compound	space group	system	functional	remark	calculated band gap [eV]	experiment
CdHgZnS3	C2	-	r2SCAN	-	1.20	-
MgAl2Si4C6	P-3m1	-	DD-r²SCANH	-	3.21	-
HoIn2O4Cl	P4/mmm	using the HoBi2O4Cl cell parameters	HSE06	doubtful	1.62	-
TiPtGe	P4/nmm	(001) biaxial strain, ε = +1.5%	HSE06	-	0.00	-
W2RuCo5	Amm2	-	r²SCAN+rVV10	-	0.00	-
SiP	R3m	-	HISS	-	1.07	SiP (Cmc21): band gap = 1.71 eV
BaSO4	Pnma	-	HSE06	-	8.13	-
Mg2CdZnSe4	Cm	-	PBEsol+D3(BJ)	-	1.48	-
CsLiTlI3	Cmcm	-	r²SCAN+rVV10	-	3.26	-
Li2C2	Immm	-	HSE06	-	4.72	-
KTlUO4	I4mm	-	HSE06	-	3.66	-
smirnite (Bi2O2(TeO3))	-	-	PBE0	-	4.28	band gap = 3.21 eV